{"compound": "PbGaCl3", "space_group": "R3c", "method": "r²SCAN", "conduction-band effective mass [m_e]": 0.91}
{"compound": "BiTeBr", "space_group": "#156", "measured": "electron mass = 0.16 m_e (in the basal plane, Shubnikov-de Haas oscillations)", "method": "r²SCAN+rVV10", "conduction-band effective mass [m_e]": 0.23}